r2SCAN meta-GGA predicts that tetragonal Cr₃Ir₅ (space group I4/mmm) has an average volume per atom of 13.7 Å³/atom.
DFT (PBEsol) gives orthorhombic CuPtAl₂ (space group Cmmm) (remark: doubtful: it relaxed to a cell whose proportions differ from the given one's by over 8%) an average volume per atom of 13.7 Å³/atom.
r2SCAN meta-GGA predicts that monoclinic SrCa₃N₂Br₂ (space group Pm) has an average volume per atom of 21.4 Å³/atom.
r2SCAN meta-GGA predicts that tetragonal Rh₂ZnGa₂ (space group P4/mbm) has an average volume per atom of 14.6 Å³/atom.
PET-MAD-S 1.6 (machine-learned potential) gives monoclinic ordered Si₂.₅Ge₁.₅C (space group Cm) (at 12 GPa) an average volume per atom of 15.0 Å³/atom.
r2SCAN meta-GGA predicts that hexagonal ScHfSnC (space group P6₃mc) has an average volume per atom of 17.7 Å³/atom.
r2SCAN meta-GGA predicts that tetragonal BeCu₂SnTe₄ (space group I-4) has an average volume per atom of 27.1 Å³/atom.
r2SCAN+rVV10 predicts that monoclinic Rb₂InPuCl₆ (space group P2₁/c) has an average volume per atom of 32.8 Å³/atom.
r2SCAN meta-GGA gives monoclinic PuP₂ClO₈ (space group C2/m) an average volume per atom of 17.6 Å³/atom.
r2SCAN meta-GGA gives trigonal Ba₃Pt₂ScO₉ (space group P-3m1) an average volume per atom of 13.5 Å³/atom.
r2SCAN meta-GGA predicts that Na3TbEr2O6 (space group C2/m) has an average volume per atom of 13.6 Å³/atom.
DFT (PBEsol) gives rhombohedral CdHg₂ZnTe₄ (space group R3m) an average volume per atom of 32.8 Å³/atom.
r2SCAN meta-GGA gives tetragonal SrNi₂P₂ (space group I4/mmm) an average volume per atom of 16.8 Å³/atom.
r2SCAN+rVV10 gives orthorhombic Sr₂MoO₅ (space group P2₁2₁2₁) an average volume per atom of 14.9 Å³/atom.
r2SCAN+rVV10 predicts that AgInSn2Br6 (space group R3) has an average volume per atom of 33.1 Å³/atom.
r2SCAN meta-GGA gives Pt3InB (space group R-3m) an average volume per atom of 16.0 Å³/atom.
r2SCAN+U+rVV10 predicts that trigonal MnSnGeCl₆ (space group P-31c) has an average volume per atom of 25.8 Å³/atom.
r2SCAN meta-GGA gives hexagonal Zr₂Mn₃Al (space group P6₃/mmc) an average volume per atom of 16.9 Å³/atom.
Experiment gives Ba2Ca(HPO4)2(H2PO4)2 (P21/c) a volume of 11.74 Å³/atom (293 K, diffraction). r2SCAN meta-GGA predicts that monoclinic Ba₂Ca(HPO₄)₂(H₂PO₄)₂ (space group P2₁/c) has an average volume per atom of 11.8 Å³/atom.
r2SCAN+rVV10 predicts that orthorhombic LaNi (space group Cmcm) (+2% equibiaxial strain in (001)) has an average volume per atom of 22.5 Å³/atom.
SevenNet-0 (machine-learned potential) gives Co2Ag2Ir3 (space group Cm) (remark: doubtful: it relaxed to a cell whose proportions differ from the given one's by over 8%) an average volume per atom of 14.7 Å³/atom.
r2SCAN meta-GGA predicts that orthorhombic Zr₃RuO (space group Cmcm) has an average volume per atom of 16.8 Å³/atom.
r2SCAN meta-GGA predicts that WCo4Pd5 (space group Cmmm) has an average volume per atom of 13.4 Å³/atom.
DFT-LDA predicts that trigonal Mg₂CdZn₃O₆ (space group P3m1) (+1.6% equibiaxial strain in (10-10)) has an average volume per atom of 9.9 Å³/atom.